Task: estimate the r2SCAN result for the (111) face of Ac₂PtGe (space group Amm2, No. 38).
Answer: surface energy 0.79 J/m²

Q: What does PBE give for alpha-Sn (space group Fd-3m)?
A: The volume is 36.5 Å³ per atom.
Measurements on it find a volume of 34.19 Å³/atom (diffraction).

Q: What does r2SCAN give for CuZr₃S₆ (space group Cm, No. 8)?
A: The formation energy is -1.58 eV per atom.

Q: What does revPBE give for KO₃Br (space group R3m, No. 160) (remark: doubtful: it relaxed to a cell whose proportions differ from the given one's by over 8%)?
A: The volume is 20.7 Å³ per atom.
When it is measured, the volume is 16.95 Å³/atom (diffraction).

Task: estimate the r2SCAN+rVV10 result for SrICl (space group P-62m).
Answer: magnetic moment 0.00 μB per atom

Q: What does r2SCAN give for LiInSn₂ (space group P4₃2₁2, No. 96)?
A: The density is 5.88 g/cm³, the cohesive energy is 2.66 eV/atom and the states at Fermi level is 0.213 per eV per atom.

Task: estimate the optB88-vdW result for NaInF₂ (space group R3̄m, No. 166).
Answer: volume 15.9 Å³ per atom

Task: estimate the PBEsol result for perovskite Ti₃AlC (remark: without LO-TO splitting).
Answer: highest zone-center phonon 709 cm⁻¹

Q: What does r2SCAN+rVV10 give for CsAgFe2Te4 (space group P2)?
A: The density is 5.09 g/cm³ and the cohesive energy is 3.29 eV/atom.

Q: What does PBEsol give for ZrNbSi (space group P3m1)?
A: The lowest optical phonon at the zone centre (negative if imaginary) is 168.3 cm⁻¹.

Task: estimate the DD-r2SCANH with spin-orbit coupling result for Ba₂AgO₂Cl (space group R3̄m, No. 166).
Answer: excess of the least direct gap over the band gap by DD-r2SCANH 0.02 eV

Task: estimate the r2SCAN result for hexagonal close-packed yttrium (biaxial ε∥ = +1%, (0001) plane).
Answer: volume 34.0 Å³ per atom
In experiments on unstrained Y (P63/mmc), the volume is 33.01 Å³/atom (diffraction).

Q: What does PBE+D3(BJ) give for ordered Ge₁.₅Si₁.₅N₄ (space group R3̄m, No. 166) (biaxial ε∥ = +1.5%, (0001) plane)?
A: The hole mass (harmonic mean over directions) is 0.859 m_e, the energy relative to the unstrained cell is 8.232 meV/atom and the mean in-plane stress, positive in tension is 9.491 GPa.

Q: What does r2SCAN+rVV10 give for the (100) face of LiLu₂Os (space group Fm3̄m, No. 225)?
A: The work function is 3.16 eV.

Task: estimate the r2SCAN result for NaSbF6 (space group Fm-3m).
Answer: magnetic moment 0.00 μB per atom

Q: What does r2SCAN give for ThTiCo₂Ge₄ (space group Immm, No. 71)?
A: The formation energy is -0.52 eV per atom.